Simulation summary

* Sc11Ir4In9 (Cmmm): r²SCAN total spin moment M$_{spin}$ with spin–orbit coupling (SOC) 0.63 μB per formula unit
* Sc2IrPtAl4 (Amm2): r²SCAN DOS at the Fermi level (SOC included) 0.49 per eV per atom, atomization energy per atom with SOC 5.21 eV per atom
* Ca4RhAu2 (R-3m): r²SCAN shear modulus μ 21.8 GPa, Young's modulus E 56.6 GPa, Poisson ratio 0.30, density ρ 6.15 g/cm^3, bulk modulus (K) 47.3 GPa, universal elastic anisotropy (A$_U$) 0.32
* Zr$_2$Ni$_6$Ga (#164): r²SCAN free-carrier plasma energy without interband screening 3.54 eV, smallest principal value of unscreened ħω_p 3.16 eV, lowest plasmon energy 14.91 eV, −ε$_1$/ε$_2$ at 633 nm 0.17, solar absorptivity of the opaque material 38 %, T$_{vis}$ of a 10 nm film 19 %
* R-3c GaF3(10-14) on Fm-3m PbTe(100): r2SCAN+rVV10 work of separation W$_{sep}$ 0.22 J/m2, minimum interfacial distance 2.94 Å, potential step due to the interface dipole 0.52 eV
* Au8SnSi (P-42m): HSE06 (remark: doubtful: the cell and its end members may not have kept one structure) ΔH$_{mix}$ relative to Au$_4$Si (I$\bar{4}$2m) and Au$_4$Sn (I$\bar{4}$2m) 5.855 meV per atom
* VNiPt2 (Pmmn): r²SCAN bulk elastic modulus 263 GPa
* FeCo$_2$Si$_6$ (#139): r2SCAN, for the best-conducting or the mean polarisation (remark: above a zero of ε1 at 2.14 eV that is too damped to count) lowest plasmon energy (best-conducting or mean polarization) 20.94 eV
* Si$_{15}$C$_{51}$O$_5$H$_{29}$ glass (ρ = 2.197 g/cm³): r2SCAN+rVV10 (remark: a learned potential made the glass) harmonic specific heat at 500 K 1.31 kJ/(kg K), harmonic specific heat at 600 K 1.46 kJ/(kg K)
* Au$_2$SnTe (#11): r2SCAN+rVV10 Au 5d projected DOS at the Fermi level (states/eV per Au atom) 0.088, Sn 5s projected DOS at the Fermi level (states/eV per Sn atom) 0.095, Sn 5p projected DOS at the Fermi level (states/eV per Sn atom) 0.27, Te 5s projected DOS at the Fermi level (states/eV per Te atom) 0.020, Te 5p projected DOS at the Fermi level (states/eV per Te atom) 0.34
* Cu$_2$MnIn (#225): r²SCAN magnetic moment 1.00 μB/atom [observed: saturation moment per atom 1 μB (moment per Mn)]
* BaNi(SeO$_3$)$_2$ (#62): r2SCAN+U shifted to the HSE06 gap refractive index extrapolated to infinite wavelength 1.89, ion-clamped dielectric constant 3.56, refractive index at a wavelength of 589 nm 1.92, Δn(λ → ∞) 0.082, optical anisotropy Δn (589 nm) 0.088, constringence 37
* Hf$_2$ZrAu$_4$Sn$_4$ (#121): r²SCAN mean atomic volume 24.1 Å³ per atom
* EuZnGe(11$\bar{2}$4) (#194): r²SCAN surface energy per unit area 1.01 J/m2
* PdCrO$_4$ (#65): r²SCAN (remark: without LO-TO splitting) ω$_{max}$(Γ) 727 1/cm
* Bi$_2$Sn$_2$Te$_5$ (#164): r²SCAN density ρ 6.88 g/cm^3, formation energy ΔE$_{cp}$ relative to the most competing phases 2 meV per atom, cohesion energy 2.76 eV per atom
* PbFeO(BO$_3$) (#62): HSE06+D3 lattice constant a 7.026 Å, lattice parameter b 5.958 Å, c-axis length 8.255 Å [observed: a = 7.009, b = 5.941, c = 8.334 Å (293 K, diffraction, on the paper's own axes)]
* CmAtBr$_2$ (#12): r2SCAN+rVV10 total moment μ$_{tot}$ 0.00 μB per formula unit
* CuAl2O4 (I41/amd), at 600 K: r²SCAN ω at 50% κ$_{ph}$ accumulation 149 1/cm, ω at 90% κ$_{ph}$ accumulation 475 1/cm
* SiPN$_3$ (#4), T = 300 K: r²SCAN κ$_{ph}$ 110 W/m-K, lattice contribution to thermal conductivity in the isotopically pure limit 110 W/m-K, lattice thermal conductivity including grain-boundary scattering (100 nm grains) 36 W/m-K, phonon thermal diffusivity D$_{ph}$ 58 mm²/s, volumetric heat capacity at constant volume 1.96 MJ/(m³ K), anharmonic linewidth/frequency (heat-capacity-weighted, %) 0.33
* Mg$_{30}$NbVO$_{32}$ (#123): r2SCAN+U magnetic moment 0.00 μB/atom
* Zr2VRh (P4/mmm): r²SCAN plasma energy 3.17 eV, root mean square (RMS) electron velocity on the Fermi surface 2.77 ×10⁵ m/s, ρ$_{0λ}$ product 15.9 ×10⁻¹⁶ Ω m², minimum unscreened plasma frequency 2.83 eV, maximum Drude plasma frequency 3.33 eV, resistivity × MFP along the best axis 14.0 ×10⁻¹⁶ Ω m²
* K3NaAm2O6 (C2/c): r²SCAN mean Bader atomic volume of potassium 18.8 Å3, mean Bader atomic volume of sodium 8.6 Å3, mean Bader atomic volume of americium 16.4 Å3, mean Bader atomic volume of oxygen 16.1 Å3
* BaCrO$_3$ (#20): r2SCAN+U stiffness coefficient c$_{11}$ 247 GPa, stiffness coefficient c$_{12}$ 79.4 GPa, stiffness coefficient c$_{13}$ 63.3 GPa, stiffness coefficient c$_{22}$ 246 GPa, stiffness coefficient c$_{23}$ 64.5 GPa, stiffness coefficient c$_{33}$ 304 GPa